DFT results

cubic RuS2(100) with a tetragonal TiAl(110) overlayer
functional: r2SCAN+rVV10
remark: this method failed a lab check: work of separation
work of separation: 2.88 J/m²

In8Sn3Bi2 (space group C2/m)
functional: r²SCAN
states at the Fermi level: 0.47 per eV per atom

Y3FeGa5 (space group P-62m, no. 189)
functional: GGA-PBEsol
remark: without LO-TO splitting
top optical phonon: 206 cm⁻¹

SrLaNiO4 (space group Cmcm, no. 63)
functional: r2SCAN+U
mean phonon frequency: 273 cm-1
Debye temperature of the mean phonon frequency: 523 K
widest phonon gap: 0 cm-1
zero point energy: 50.7 meV/atom
isochoric specific heat at 298 K: 0.425 J/(g K)
experimental value: SrLaNiO4 (tetragonal K2NiF4 type, I4/mmm): Debye temperature = 405 K (ceramic, calorimetric, low-temperature specific heat below 16 K)

Sr2CuGaO3S (space group P4/nmm, no. 129), V_O center, site 4f at 0.75 0.25 0.29, in the growth that favours it most
functional: r2SCAN with HSE06 band edges
remark: further charges may be stable
formation energy with Fermi level at valence band top (charge +2): 0.72 eV
formation energy with Fermi level at valence band top (charge +1): 1.65 eV
formation energy with Fermi level at valence band top (charge 0): 2.66 eV

Rh5AgIn4 (space group P4/mmm)
functional: r²SCAN
interband ε2 (0.5 eV): 47
interband ε2 (0.75 eV): 33
interband ε2 (1 eV): 31
interband ε2 (1.25 eV): 27
interband ε2 (1.5 eV): 22
interband ε2 (2 eV): 17

FeCl2 (space group R-3m)
functional: r2SCAN+rVV10
density of states within about 0.2 eV of the Fermi level: 0.698 states/eV per atom
mean Fermi velocity: 1.662 10⁵ m/s
spin polarisation near the Fermi level: -100 %
largest spin moment on one atom: 3.608 μB
experimental value: ordered moment = 4.4 μB (hexagonal, for Fe, neutron diffraction)

Hf2CN (space group R-3m, no. 166)
functional: r²SCAN
density: 13.19 g/cm³
energy above competing phases: 9 meV/atom
cohesive energy: 7.84 eV/atom
states at Fermi level: 0.22 per eV per atom

cotunnite-type barium hydride, at 300 K
functional: r²SCAN
cubic forces at classical thermal displacements percent of harmonic: 22
four phonon percent of heat carrying phonons scattering: 7
tunnelling percent of conductivity: 4

Cu2SF (space group Imma, no. 74)
functional: r²SCAN
colour CIELAB (L*): 62
colour CIELAB (a*): 8
colour CIELAB (b*): 36
colour CIELAB (C*): 37

Sr4GaP4 (space group P42/nmc)
functional: r2SCAN+rVV10
energy of formation: -1.1 eV per atom

potassium beryllium phosphate (KBePO4) (space group Pna21, no. 33)
functional: r²SCAN
quadrupole coupling size (Be): 0.119 MHz
highest NQR line (Be): 0.061 MHz
field gradient Vzz (P): 0.49 ×10²¹ V/m²
field gradient's asymmetry (P): 0.29

YRh2Sn (space group I4/mmm, no. 139)
functional: r²SCAN
plasma frequency: 4.58 eV
rms Fermi velocity: 6.55 ×10⁵ m/s
resistivity times mean free path: 16.0 ×10⁻¹⁶ Ω m²
lowest plasma frequency: 2.58 eV
highest plasma frequency: 7.06 eV
resistivity times mean free path along best axis: 7.01 ×10⁻¹⁶ Ω m²

C8H4O4Sn (space group C2, no. 5)
functional: r2SCAN+rVV10
mean Bader basin volume (Sn): 22.2 Å³
mean Bader basin volume (H): 6.7 Å³
mean Bader basin volume (C): 9.0 Å³
mean Bader basin volume (O): 15.5 Å³

Na3YF8 (space group Immm, no. 71)
functional: r²SCAN
net moment: 0.0 μB per atom

Sc3Co2Ge7 (space group Cmmm, no. 65)
functional: r²SCAN
remark: metallic, and in good metals electrons carry most of the heat
bulk over shear modulus: 2.90
longitudinal sound speed: 5.03 km/s
transverse sound speed: 2.44 km/s
mean sound speed: 2.75 km/s
Debye temperature: 320 K
minimum lattice thermal conductivity: 0.84 W/(m K)

La2MoO6 (space group I-42m, no. 121), at 12 GPa
functional: r²SCAN
change in volume: -8.851 %

NiV2O4(SeO3)2 (space group P-1)
functional: r2SCAN+U
nearest neighbours (V–O): 1.63 Å
nearest neighbours (Se–O): 1.66 Å
nearest neighbours (Ni–O): 2.05 Å

Na4Be4AsP3 (space group I4mm, no. 107)
functional: r²SCAN
lowest optical phonon at the zone centre (negative if imaginary): 141.3 cm⁻¹
mean electronic relative permittivity: 6.818
long-wavelength refractive index (mean over directions): 2.611

2H-YCuO2 (space group P63/mmc, no. 194), -0.8% uniaxial strain along [0001]
functional: r2SCAN+D3(BJ)-ATM
volume: 15 Å³ per atom

La2Rh (space group R-3m)
functional: DFT-LDA
remark: doubtful: it relaxed to a cell whose proportions differ from the given one's by over 8%
volume: 28 Å³ per atom

Ti6PtZn5 (space group Cmmm, no. 65)
functional: r²SCAN
resistivity times mean free path along worst axis: 20.4 ×10⁻¹⁶ Ω m²

IrCu2Zn5 (space group I4/mmm, no. 139)
functional: r²SCAN
width of hyperbolic range: 0.00 eV
mean interband ε2 from 800 to 2500 nm: 30

TaRhGe (space group Pnma, no. 62), Rh_Ta + Ta_Rh antisite pair, charge: 0
functional: r²SCAN
energy to exchange two nearby atoms: 2.24 eV